{"formula": "La₂CdO₂Se₂", "sg": "P4₂/nmc", "xc": "r2SCAN + SOC", "SOC-induced valence-band spin splitting [meV]": 0.00, "valence-band spin-splitting coefficient α [eV Å]": 0.00, "conduction-band spin splitting [meV]": 0.00, "spin-splitting coefficient αCB [eV Å]": 0.00}
{"formula": "MgTiCuIn", "sg": "P4mm", "xc": "r2SCAN", "CIELAB lightness L*": 79, "colour parameter a*": 2, "CIELAB yellow-blue coordinate b*": -1, "metric chroma C*ab": 2}
{"formula": "Cu₂CdGeSeS₃", "sg": "Cm", "case": "Mg substituting for Cu, under the most favorable growth conditions for the defect", "xc": "r2SCAN with HSE06 band edges", "formation energy in the +1 charge state with the Fermi level at the valence band maximum [eV]": -0.07, "formation energy in the 0 charge state with the Fermi level at the valence band maximum [eV]": 1.33}
{"formula": "Au₂CuGa", "sg": "Fm-3m", "case": "with the lattice vectors of Au₂CuSn", "xc": "PBEsol+D3", "density of states within about 0.2 eV of the Fermi energy [states/eV per atom]": 0.356, "Fermi-surface average of vF [10⁵ m/s]": 9.862}
{"formula": "ordered Si₀.₅Ge₀.₂₅Sn₀.₂₅", "sg": "P3m1", "case": "Sb substituting for Sn (next to 3 Ge and 1 Si), 1 of 12 replaced", "xc": "r2SCAN", "lattice constant a [Å]": 4.103, "lattice constant c [Å]": 19.98, "avg. dopant–NN distance (4 neighbors) [Å]": 2.626, "change in average atomic volume [%]": 0.224}
{"formula": "Pd₁₅Cu₄Au", "sg": "P4/mmm", "xc": "r2SCAN", "intensity reflection coefficient at 450 nm [%]": 64, "intensity reflection coefficient at 550 nm [%]": 67, "intensity reflection coefficient at 633 nm [%]": 69, "intensity reflection coefficient at 650 nm [%]": 69}
{"formula": "Eu₂Au₂Sn₅", "sg": "P2₁/m", "xc": "r2SCAN", "closest Au–Sn contact distance [Å]": 2.73, "distance between nearest tin atoms [Å]": 2.99, "closest Eu–Sn contact distance [Å]": 3.29, "closest Eu–Au contact distance [Å]": 3.32}
{"formula": "ordered Cd₀.₂₅Zn₀.₇₅Te", "sg": "P-43m", "xc": "r2SCAN+rVV10", "theoretical minimum direct band gap with spin-orbit coupling [eV]": 1.30}
{"formula": "SiO₂", "sg": "C222₁", "experiment": "volume = 15.08 Å³/atom (diffraction)", "xc": "r2SCAN", "volume [A^3/atom]": 14.9}
{"formula": "Cu₂ZnIn₂S₅", "sg": "Cm", "case": "In-on-Zn antisite defect, under the most favorable growth conditions for the defect", "xc": "r2SCAN with HSE06 band edges", "formation energy in the +1 charge state with the Fermi level at the valence band maximum [eV]": -0.49, "formation energy in the 0 charge state with the Fermi level at the valence band maximum [eV]": 0.65, "formation energy in the -1 charge state with the Fermi level at the valence band maximum [eV]": 2.58}
{"formula": "Nd₃Co₃Ga", "sg": "Cmcm", "xc": "r2SCAN", "incompressibility [GPa]": 70}
{"formula": "InVO4", "sg": "Cmcm", "case": "In 3d5/2 core level", "xc": "HSE06", "core-level-to-VBM binding energy difference [eV]": 439.18}
{"formula": "DyNbO4", "sg": "C2/c", "experiment": "band gap = 4.93 eV (monoclinic fergusonite, powder, UV-vis diffuse reflectance)", "xc": "HSE06", "remark": "4f levels left out", "theoretical band gap Eg [eV]": 5.24}
{"formula": "Ti₄AgZn", "sg": "P4/mmm", "xc": "PBEsol", "lowest zone-center optical phonon frequency (negative if imaginary) [cm⁻¹]": 94.83}
{"formula": "GaSCl", "sg": "Pmn2₁", "xc": "r2SCAN+rVV10", "theoretical min. direct gap [eV]": 3.61}
{"formula": "SrNiRuAs2", "sg": "I-4m2", "xc": "r2SCAN", "mean atomic spin moment of nickel including its induced spin density [μ_B]": 0.49}